Simulation summary

compound	space group	system	method	remark	result	lab value
BrCuHgSe	Pmma	Se_{Br}, Wyckoff position 2e at (0.25, 0, 0.49), chemical potentials fixed by the host's decomposition products	r2SCAN+rVV10 with HSE06 band edges	further charges may be stable	defect formation energy E^f for a mid-gap Fermi level 0.68 eV	-
MgNiO7P2	P-1	300 K	r2SCAN+U	-	lattice thermal conductivity κ_L in the a direction 5.1 W/m-K; b-axis lattice thermal conductivity 6.0 W/m-K; lattice thermal conductivity along the c axis 6.1 W/m-K	-
Ba2SrAl2Sb4	C2/m	-	r2SCAN+rVV10	-	VBM-referenced center of mass of the occupied Sb 5p partial DOS -2.22 eV	-
L10 NiPd	P4/mmm	-	r2SCAN+SOC	-	total magnetic moment per atom 0.6 μB/atom	-
Sc2Au2Zn3	C2/m	-	DFT (r2SCAN)	-	stiffness coefficient c44 62.1 GPa; stiffness coefficient c55 42.3 GPa; stiffness coefficient c66 44.3 GPa; stiffness coefficient c15 -1.4 GPa; stiffness coefficient c25 -0.3 GPa; stiffness coefficient c35 12.0 GPa	-
AuBaP	P63/mmc	-	DFT (PBEsol)	-	electronic DOS in a window of about ±0.2 eV centered on the Fermi energy 0.153 states/eV per atom; ρ_0λ averaged over transport directions 85.09 10⁻¹⁶ Ω m²; basal-plane ρλ 70.08 10⁻¹⁶ Ω m²; ρλ along the c-axis 148.9 10⁻¹⁶ Ω m²	-
Bi2PdRhSr	P21/m	-	r2SCAN+rVV10	-	worst-axis resistivity scaling figure of merit ρ_0 × λ 31.7 ×10⁻¹⁶ Ω m²	-
GaO3Si	P1	-	hybrid DFT (HSE06)	-	average volume per atom 14 Å³ per atom	-
AgBr3Rb	I4/m	neutral V_{Ag} (site 2 of 2), 30-atom cell, chemical potentials of the pure elements	TM	doubtful: it includes the strain energy of another functional's geometry	E_form 1.3 eV	-
O24TiV15	P1	-	r2SCAN+U	-	total magnetic moment per atom 0.1 μB/atom	-
As2BaCu4	Cmmm	-	HSE12s+SOC	-	computed band gap E_g 0.0 eV	-
Ti3TaN5	Cmmm	-	DFT (r2SCAN)	-	average volume per atom 10 Å³ per atom	-
cubic SrTiO3	Pm-3m	-	an optimally tuned hybrid (PBE-based)	-	tuned short-range exact-exchange admixture 22.2 %; spatial spread of the Wannier orbital on which the hybrid functional is tuned 1.25 Å²	-
ScMg4Zn7	P3m1	-	DFT (r2SCAN)	-	density of electronic states at ε_F 0.36 per eV per atom	-
AlCuOSe	P4/nmm	hole-type charge carriers	HSE06 with spin–orbit coupling	-	Seebeck coefficient at 300 K and a carrier concentration of 1e+18 cm⁻³ 56 uV/K; Seebeck coefficient at 300 K and a carrier concentration of 1e+19 cm⁻³ 57 uV/K; Seebeck coefficient at 300 K and a carrier concentration of 1e+20 cm⁻³ 63 uV/K; Seebeck coefficient at 300 K and a carrier concentration of 1e+21 cm⁻³ 60 uV/K	-
eta-manganese(II) nitride	-	ferromagnetic (110) planes stacked antiferromagnetically	DFT (r2SCAN)	-	electronic DOS in a window of about ±0.4 eV centered on the Fermi energy 0.415 states/eV per atom; largest local spin magnetic moment μ_spin 3.601 Bohr magnetons; energy relative to the FM-initialized state -159.4 meV per Mn atom	Mn3N2 (I4/mmm): ordered moment = 3.4 μB (for Mn, 11 K, neutron powder diffraction)
PtxHf1−xSe2 (x = 0.619)	P-3m1	substitutionally disordered alloy	r2SCAN+rVV10	-	avg. NN spacing (Pt–Se) 2.53 Å; avg. NN spacing (Hf–Se) 2.67 Å	-
Ca3O4Sr	Cmmm	-	DFT (r2SCAN)	-	incompressibility 110 GPa	-
Cd2GeP4Si	I-4	free carriers (electrons)	r2SCAN with spin–orbit coupling	-	Seebeck coefficient at 300 K and a carrier concentration of 1e+18 cm⁻³ -450 uV/K; Seebeck coefficient at 300 K and a carrier concentration of 1e+19 cm⁻³ -266 uV/K; Seebeck coefficient at 300 K and a carrier concentration of 1e+20 cm⁻³ -138 uV/K; Seebeck coefficient at 300 K and a carrier concentration of 1e+21 cm⁻³ -44 uV/K	-
MoSb2O6	P-1	(001) surface, ending in 4 O over 4 Sb	DFT (r2SCAN)	-	outward relaxation of surface O atoms relative to the slab center 0.03 Å	-
BaGe3Pd	-	thin (100)-oriented layer, roughly 9 angstroms thick	hybrid DFT (HSE06)	-	computed band gap E_g 0.0 eV	-
La5PtTe4	I4/mmm	-	r2SCAN+rVV10	-	unscreened Drude ħω_p 2.50 eV; minimum Drude plasma frequency over polarization directions 1.62 eV; energy of the lowest plasmon mode 11.82 eV; solar absorptance α_s (opaque) 61 %; daylight transmittance of a 10 nm film 69 %; hyperbolic window width 0.00 eV	-
I4/mcm CuAl2(101) on Pnma Sr2Sn(001)	-	-	r2SCAN+rVV10	-	shortest distance across the interface 2.69 Å; potential step due to the interface dipole 2.14 eV	-
MgInGaO4	P4122	-	r2SCANh	-	formation enthalpy -2.3 eV atom⁻¹	-
FePd3Al4	P4/mmm	-	DFT (r2SCAN)	The state that began with all its spins parallel has lost its moments, and lies 100 meV per spin above this order in r2SCAN, which is far less than parallel spins do in the model. So its spins don't follow the model, and none of these values can be relied on	mean local plus induced spin moment per Fe atom 1.19 Bohr magnetons	-
Ir3Rh	I4/mmm	-	DFT (r2SCAN)	-	a 3.839 Å; cell parameter along the c axis 7.682 Å; density ρ 19.94 g cm⁻³; mean nearest-neighbour (NN) spacing 2.714 Å	-
FrLa3F10	Fm-3m	-	DFT (r2SCAN)	-	formation enthalpy -4.3 eV atom⁻¹	-
CaLaAgF6	P3	-	r2SCAN shifted to the HSE06 gap	-	n(0) 1.61; high-frequency relative permittivity 2.59; refractive index at 589 nm 1.62; static electronic birefringence 0.010; birefringence at 589 nm 0.011; Abbe number V_d 74	-
Mo6S8Ti	R-3	-	DFT (PBEsol)	-	computed band gap E_g 0.0 eV	-
AuCu2In	I-4m2	neutral In_{Au}, 36-atom supercell	DFT (PBEsol)	-	electronic DOS in a window of about ±0.4 eV centered on the Fermi energy 0.259 states/eV per atom	-
Ca(SCN)2	C2/c	-	DFT (r2SCAN)	-	formation enthalpy -0.5 eV atom⁻¹	-
CeLa3Rb4Se8	R-3m	-	r2SCAN+rVV10	-	spontaneous magnetization 0.022 T	-